CaCl2 (P-3m1, #164)
functional: LDA
theoretical smallest direct gap: 5.298 eV
observed: CaCl2 (Pnnm): band gap = 10.5 eV (single crystal, XPS and quantum yield)

Hf6In2S (Fm-3m, #225)
functional: r²SCAN
E_hull: 55 meV atom⁻¹
cohesive energy Ec: 5.59 eV atom⁻¹
mass density: 11.45 g cm⁻³
energy of formation including the spin-orbit interaction: -0.486 eV atom⁻¹

amorphous Si42Al30Mg15Y13 oxynitride with 21% N
functional: HSE
remark: a learned potential made the glass
theoretical energy gap including band tails: 4.422 eV

Tl4HgBr6 (P4/mnc)
functional: HSE
theoretical minimum direct band gap: 2.52 eV
theoretical band gap with SOC: 2.50 eV
theoretical smallest direct gap including spin–orbit coupling (SOC): 2.50 eV

hexagonal InGaO3 (P63/mmc)
functional: HSE
average volume per atom: 11.5 Å3/atom
observed: volume = 11.42 Å³/atom (diffraction)

Zr2N2Te (P-3m1)
functional: HSE
electronic DOS in a window of about ±0.2 eV centered on the Fermi energy: 0.072 states/eV per atom

TaPt2 (Pnma, #62), (1 0 0) face
functional: r²SCAN
workfunction: 4.90 eV

RbUH2Br8 (P-1, #2)
functional: r2SCAN+rVV10
average volume per atom: 33.2 Å3/atom

Na2CoGeO4 (Pmn2_1, #31)
functional: r2SCAN+U
electron occupation of the 2p subshell per oxygen atom: 5.2
O 2p-band center vs. VBM (occupied states): -2.89 eV

BaCaZn17 (R3m)
functional: r²SCAN
real part of the dielectric constant at a wavelength of 633 nm: -14
absorptive part ε2 of the complex permittivity for 633 nm light: 34

Ti4CoNiAl5 (Pm, #6)
functional: GGA-PBEsol
K0: 124 GPa

Sn2GeSe3 (P3m1, #156), (11-20)-plane biaxial strain: +1.6%
functional: r²SCAN
average volume per atom: 27.1 Å3/atom

TiPt3Cu2 (Cmmm, #65)
functional: r²SCAN
shear modulus μ: 88 GPa
Young's modulus of elasticity: 234 GPa

Na2AcTcN4 (Pmn21)
functional: r²SCAN
mean atoms-in-molecules (AIM) basin volume for Na: 9.3 Å³
mean atoms-in-molecules (AIM) basin volume for Ac: 26.3 Å³
mean atoms-in-molecules (AIM) basin volume for Tc: 12.4 Å³
mean atoms-in-molecules (AIM) basin volume for N: 20.4 Å³

SrSi4O9 (Pbcm, #57)
functional: r²SCAN
formation energy per atom: -3.07 eV atom⁻¹

Hf4TiAl3 (Fmmm, #69), +4.5% (001) biaxial strain, out-of-plane dimension fixed
functional: GGA-PBEsol
theoretical Eg: 0.00 eV

Fr3Fe2Br8 (Cm, #8)
functional: r2SCAN+U+rVV10
E_hull: 41 meV atom⁻¹
mass density: 4.71 g cm⁻³
energy of formation including the spin-orbit interaction: -1.345 eV atom⁻¹

CuNbS3 (Pnma, #62), interstitial Nb
functional: r2SCAN with HSE06 band edges
remark: further charges may be stable
unpaired electron count at charge +5: 0.00
unpaired electron count at charge +4: 1
unpaired electron count at charge +3: 2

HfTaGe4 (C2/m, #12)
functional: SG4
average volume per atom: 16.6 Å3/atom

BaCuSi2O6 (I41/acd)
functional: r2SCAN+U
magnitude of the Cu quadrupole coupling constant: 29.9 MHz
highest zero-field quadrupole resonance frequency of the Cu nuclei: 15.0 MHz
EFG Vzz (Si): -2.81 ×10²¹ V/m²
electric field gradient asymmetry η at the silicon nucleus: 0.78

Mn2MoN (R3m, #160), (11-20)-plane biaxial strain: -1%
functional: r²SCAN
net spin moment: 1.03 μB/atom

Ag3Au5 (P-1, #2)
functional: r²SCAN
electron occupation of the 4d subshell per silver atom: 9.9
centroid of the occupied Ag 4d PDOS (EF = 0): -4.59 eV
electron occupation of the 5d subshell per gold atom: 9.8
centroid of the occupied Au 5d PDOS (EF = 0): -4.25 eV

F-43m CuI(110) on R-3m CuGaO2(01-12), fit 2
functional: r2SCAN+rVV10 with HSE06 band edges
band offset VBM(CuI) − VBM(CuGaO2): 0.745 eV
band offset CBM(CuI) − CBM(CuGaO2): 0.861 eV

La3SbAs2 (Immm, #71)
functional: GGA-PBEsol
softest optical mode frequency at q = 0 (negative if unstable): 74.46 cm-1